Calculated properties

Formula & Symmetry & System & Method & Remark & Top optical phonon [cm-1] & measured \\
\hline
tetragonal Cd$_{4}$CsP$_{2}$As & P4/mmm, No. 123 & - & DFT-HSE06 & without LO-TO splitting & 260 & - \\
tetragonal CsAs$_{4}$F$_{13}$ & I$\bar{4}$, No. 82 & - & DFT-r2SCAN & without LO-TO splitting & 681 & - \\
monoclinic Al$_{6}$TaW & C2/m, No. 12 & - & DFT-PBEsol & without LO-TO splitting & 371 & - \\
Li2SO4·H2O & P21 & - & DFT-r2SCAN & without LO-TO splitting & 3645 & - \\
ilmenite NiTiO3 & R-3 & +4.5% uniaxial strain along [1-100] & DFT-r2SCAN & not the ground state; without LO-TO splitting & 684 & unstrained NiTiO3 (R-3): highest zone-centre phonon = 705 cm⁻¹ (powder, Raman spectroscopy) \\
tetragonal Cu$_{2}$BeSiS$_{4}$ & I$\bar{4}$2m, No. 121 & (100) biaxial strain, ε$_{∥}$ = +3%, ε$_{⊥}$ = 0 & DFT-r2SCAN & without LO-TO splitting & 539 & - \\
monoclinic La$_{4}$N$_{2}$Se$_{3}$ & C2/m, No. 12 & - & r2SCAN+rVV10 & without LO-TO splitting & 571 & - \\
rhombohedral Ti$_{2}$SbS & R3m, No. 160 & - & MACE-MPA-0 (machine-learned potential) & without LO-TO splitting & 266 & - \\
cubic FeZrBa$_{2}$O$_{6}$ & Fm$\bar{3}$m, No. 225 & - & DFT-r2SCAN & without LO-TO splitting & 718 & - \\
tetragonal VTa$_{5}$ & P4/mmm, No. 123 & +3% uniaxial deformation along [110] & HISS & without LO-TO splitting & 237 & - \\
orthorhombic HfIn$_{2}$F$_{11}$ & Ibam, No. 72 & - & DFT-r2SCAN & has imaginary modes; without LO-TO splitting & 628 & - \\
blue gold (In$_{2}$Au) & - & -0.75% uniaxial deformation along [110] & SOGGA11 & without LO-TO splitting & 124 & - \\
rhombohedral ordered In$_{0.6}$Ga$_{0.4}$N & R3m, No. 160 & - & PET-OMat-S (machine-learned potential) & without LO-TO splitting & 649 & - \\
tetragonal digallium pentatelluride & I4/m, No. 87 & - & HSEsol & without LO-TO splitting & 241 & - \\
monoclinic Bi$_{2}$SrBaO$_{2}$Se$_{3}$ & Cm, No. 8 & - & MACE-MPA-0 (machine-learned potential) & without LO-TO splitting & 545 & - \\
BiCuO2 & C2/m & - & DFT-r2SCAN & without LO-TO splitting & 662 & - \\
TaPtGe & P21/m & on the lattice of VPtGe & DFT-r2SCAN & without LO-TO splitting & 285 & - \\
monoclinic C$_{12}$H$_{10}$MnN$_{2}$O$_{6}$ & C2/c, No. 15 & - & r2SCAN+rVV10 & without LO-TO splitting & 3459 & - \\
orthorhombic GaAu$_{3}$La$_{2}$ & Pmm2, No. 25 & - & PET-OMAD-S (machine-learned potential) & doubtful: it relaxed to a cell whose proportions differ from the given one's by over 8%; without LO-TO splitting & 180 & - \\
hexagonal Zn$_{4}$YAl & P6/mmm, No. 191 & - & MACE-MPA-0 (machine-learned potential) & without LO-TO splitting & 201 & - \\
Ba2Zn4Al2SiGe & Amm2 & -0.75% uniaxial strain along [001] & PET-MAD-S 1.6 (machine-learned potential) & without LO-TO splitting & 336 & - \\
MgHg2Se3 & Imm2 & - & r2SCAN+rVV10 & without LO-TO splitting & 288 & - \\
monoclinic Al$_{9}$Fe$_{2}$ & P2$_{1}$/c, No. 14 & - & DFT-r2SCAN & without LO-TO splitting & 451 & - \\
tetragonal ZnPb$_{2}$SSe$_{2}$ & I4mm, No. 107 & - & PET-OMAD-S (machine-learned potential) & without LO-TO splitting & 249 & - \\
tetragonal MnTl$_{2}$Br$_{4}$Cl$_{2}$ & I4/mmm, No. 139 & - & r2SCAN+U+rVV10 & has imaginary modes; without LO-TO splitting & 358 & - \\
tetragonal ordered GaP$_{0.2}$As$_{0.8}$ & I$\bar{4}$m2, No. 119 & - & PET-OMAD-S+D3(BJ) (machine-learned potential) & without LO-TO splitting & 355 & - \\
tetragonal Pb$_{4}$BeSSe$_{4}$ & I4/m, No. 87 & - & PET-MAD-S 1.6 (machine-learned potential) & without LO-TO splitting & 264 & - \\
monoclinic TiZrGeSi$_{3}$ & C2, No. 5 & - & DFT-PBEsol & without LO-TO splitting & 400 & - \\
HgB2C8N8 & P-3m1 & - & PET-MAD-S 1.6+D3(BJ) (machine-learned potential) & without LO-TO splitting & 2211 & - \\
Cu2Sb-type manganese aluminum germanide & - & -2% uniaxial deformation along [001] & DFT-r2SCAN & without LO-TO splitting & 367 & - \\
cubic MgY$_{3}$O & Pm$\bar{3}$m, No. 221 & - & DFT-r2SCAN & without LO-TO splitting & 355 & - \\
trigonal thallous sulfide & P$\bar{3}$m1, No. 164 & - & DFT-PBEsol & doubtful: it relaxed to a cell whose proportions differ from the given one's by over 8%; without LO-TO splitting & 164 & - \\